Simulation summary

AuTeSe (space group P3m1) / r2SCAN+rVV10 / PDOS(EF) of gold 5d orbitals per eV per atom of Au 0.19 / PDOS(EF) of tellurium 5s orbitals per eV per atom of Te 0.016 / PDOS(EF) of tellurium 5p orbitals per eV per atom of Te 0.60 / PDOS(EF) of selenium 4p orbitals per eV per atom of Se 0.36
Br6GeSn2 (space group P-3m1) / r2SCAN + spin-orbit coupling / r2SCAN band gap with spin-orbit coupling 1.92 eV
La12Rh6Sn (space group Im-3) / r2SCAN meta-GGA / minimum La–Rh interatomic distance 2.69 Å / minimum La–Sn interatomic distance 3.74 Å
BiScO3 (space group Pnma) / r2SCAN meta-GGA / shear modulus μ 76 GPa / modulus of elasticity 197 GPa
AuGe2LaZn (space group I-4m2) / r2SCAN meta-GGA / DOS(EF) (with SOC) 0.25 per eV per atom
LiSc2MgHg4 (space group R-3m) / r2SCAN meta-GGA / real part of the dielectric function at 633 nm -1.4 / ε″(633 nm) 12
Ba2O10P2U(100) surface (space group C2/m), top layer O, then Ba, from the bulk band edges / HSE06 hybrid DFT / surface electron affinity χ 3.6 eV
Au5Pd7 (space group C2/m) / DFT (PBEsol) / ΔEf 0.0 eV per atom
In2PoSe2 (space group I4_1md) / r2SCAN shifted to the HSE06 gap + spin-orbit coupling / refractive index for 589 nm light polarised normal to the c axis 3.05 / refractive index along the c axis at 589 nm 3.10
Br8Cu2KOs (space group P-1) / r2SCAN+U+rVV10 / cell volume per atom 29 Å^3/atom
Se5Sn (space group C2/m) / r2SCAN + spin-orbit coupling (remark: The undoped crystal's own electrons and holes change the coefficient by 10 μV/K or more up to 10¹⁸ per cm³ at 600 K and up to 10¹⁹ at 900 K, and the second set's often at heavier doping and lower temperature too. Those values, of which some even have their sign reversed, hang on the gap, and on giving electrons and holes the same relaxation time. r2SCAN usually makes a gap too narrow. HSE06 gives these bands a gap of 0.76 eV) / S (undoped, 300 K) -246 μV/K / S (undoped, 600 K) -163 μV/K / S (undoped, 900 K) -154 μV/K
CIn2Pb (space group P6_3/mmc) / DFT (PBEsol) / incompressibility 67 GPa
Mn3Ir (space group P4/mmm) / r2SCAN meta-GGA / real part of the dielectric function at 633 nm 4.3 / ε″(633 nm) 33
In3SeCl7 (space group P3m1) / r2SCAN+rVV10 / ΔE_hull 23 meV atom⁻¹ / E_coh 3.13 eV per atom / ρ_calc 3.84 g/cc
Cd4ZnO5 (space group R3m), at 8 GPa / r2SCAN meta-GGA / cell volume per atom 15 Å^3/atom
ordered ZrGe0.75Si0.25 (space group Pm) / r2SCAN meta-GGA / incompressibility 136 GPa
Ni3PdY4 (space group Pm) / r2SCAN meta-GGA / average Bader volume per Y atom 16.8 Å³ / average Bader volume per Ni atom 23.5 Å³ / average Bader volume per Pd atom 27.5 Å³
AsNaZn (space group P4/nmm) / r2SCAN meta-GGA / 1D u_rms(Na) at 0 K 0.073 Å / 1D u_rms(Zn) at 0 K 0.049 Å / 1D u_rms(As) at 0 K 0.044 Å
Ni3TiSb2(PO4)6 (space group R3) / r2SCAN+U / incompressibility 101 GPa
Sr2ScGaS5 (space group Cmc21), at 600 K / r2SCAN meta-GGA / median phonon group velocity (heat-carrying modes, κ_max direction) 1.8 km s⁻¹ / median lifetime of heat-carrying phonons along the direction of highest thermal conductivity 2.5 ps
AgAu4Zn3 (space group P4/mmm) / r2SCAN meta-GGA / free-carrier plasma energy without interband screening 8.56 eV / minimum unscreened plasma energy over polarizations 8.20 eV / plasmonic figure of merit −ε′/ε″ at 633 nm 1.9 / αs (opaque sample) 17 % / visible light transmittance of a 10 nm film 37 % / width of the photon-energy range with hyperbolic dispersion 0.00 eV
GaTeI7 (space group Pc) / r2SCAN+rVV10 / density of states effective mass for electrons 5.1 m0 / Nc at room temperature 2.9e+20 cm⁻³ / energy distance from the lowest conduction band to the next 0.00 eV / valence-band hole effective mass 1.9 m0 / hole DOS effective mass 2.4 m0 / VB effective density of states at room temperature 9.5e+19 cm⁻³
Cu2Fr2Te4Ti (space group C222) / r2SCAN+rVV10 / main component Vzz of the EFG tensor at Te 13.7 ×10²¹ V/m² / EFG asymmetry parameter η at the Te site 0.63
MgMo2O7 (magnesium dimolybdate) (space group P2_1/c) / r2SCAN meta-GGA / cell volume per atom 16 Å^3/atom [measured: volume 15.68 Å³/atom (diffraction)]